formula, symmetry, observed, theory, result
orthorhombic C4H3BF2LiNO4, Pnma, "volume 11.53 Å³/atom (110 K, diffraction)", r2SCAN+rVV10, volume 11 Å³ per atom
rhombohedral CsLi6NbO6, R-3m, -, r2SCAN, energy above hull 24 meV/atom; cohesive energy 4.69 eV/atom; density 4.10 g/cm³
hexagonal NiRu4P3, P63mc, -, r2SCAN, permittivity at 633 nm (ε1) 3.0; permittivity at 633 nm (ε2) 17
orthorhombic NbMoBC(111), Cmcm, -, r2SCAN, surface energy 2.3 J/m²